DFT results

* orthorhombic YPd2Si [Pnma]: DFT (r2SCAN) B_0 136 GPa
* orthorhombic SnBrCl [Pnma]: r2SCAN+rVV10 G-modulus 11.2 GPa, Young's modulus of elasticity 27.7 GPa, Poisson's ratio 0.24, D_calc 4.56 g/cm³, bulk modulus 17.0 GPa, universal anisotropy 0.47
* arsenopyrite-type FeAsSe: DFT (r2SCAN) Fe-projected mean phonon frequency 278 cm⁻¹, As-projected mean phonon frequency 193 cm⁻¹, Se-projected mean phonon frequency 211 cm⁻¹
* LiCdBO3 [P-1]: DFT (r2SCAN) B_0 87 GPa
* triclinic Na2SiO2(OH)2·4H2O [P-1], Mg at the Na position (MgNa), Wyckoff position 2i (0.13, 0.31, 0.16), at the chemical potential limit that most favours the defect: r2SCAN+rVV10 with HSE06 band edges (remark: further charges may be stable) ΔE_f(q = +1) with the Fermi energy at the VBM -2.10 eV
* hexagonal Hf3Ni2PdAl3 [P-62m]: DFT (r2SCAN) CIE L* 81, CIELAB a* 0.00, CIELAB b* 1, metric chroma C*_ab 1
* rhombohedral La2O3 [R-3c]: DFT (r2SCAN) (remark: without LO-TO splitting) highest optical phonon frequency at Γ 514 cm⁻¹; vs measured: La2O3 (P-3m1): highest zone-centre phonon = 408 cm⁻¹ (single crystal, Raman spectroscopy)
* orthorhombic Cu3Al [Imm2]: DFT (PBEsol) lowest zone-center optical phonon frequency (negative if imaginary) 102.6 cm⁻¹
* rhombohedral WNbMo3 [R3m]: DFT (PBEsol) lowest zone-center optical phonon frequency (negative if imaginary) 173.9 cm⁻¹, phonon-limited basal-plane resistivity at 300 K 5.169 μΩ cm, 300 K lattice-scattering resistivity along c 4.560 μΩ cm, electron-phonon coupling constant λ 0.264, electronic mean free path at T = 300 K 17.23 nm
* RbFeBP2O8(OH) [P21/c]: hybrid DFT (HSE06) calculated band gap E_g 4.2 eV
* trigonal Zr2HfS2Se4 [P3m1], (0001) biaxial strain, ε = -0.75%: LDA (VWN) (remark: doubtful: the gap is so narrow that the bands may be crossed or inverted) calculated direct gap E_g,dir 0.820 eV
* cubic Hf2Ru6C [Fm-3m]: PET-OMat-S (machine-learned potential) formation energy per atom -0.4 eV/atom
* Fm-3m Xe(110) on I-42d ZnSnAs2(110): r2SCAN+rVV10 W_sep 0.206 J/m2, smallest cross-interface atomic separation 3.63 Å, dipole potential step across the interface -0.451 eV
* rhombohedral Y2CoNi5 [R3m], (0001) facet: RPBE RPBE E_ads(N2, molecular) -1.38 eV
* trigonal Ba2H3At [P-3m1]: DFT (r2SCAN) closest Ba–H contact distance 2.64 Å, nearest-neighbour H–H distance 2.86 Å, closest Ba–At contact distance 3.73 Å
* rhombohedral CuInSi2O6 [R32]: SevenNet-0 (machine-learned potential) VRH shear modulus G 105.3 GPa, VRH-averaged elastic modulus E 267.7 GPa, maximum phonon frequency at Γ (simulation cell) 817.1 cm⁻¹, Voigt-Reuss-Hill Poisson ratio ν_VRH 0.272, longitudinal sound speed in the polycrystalline material 7.458 km/s, v_t (polycrystal) 4.175 km/s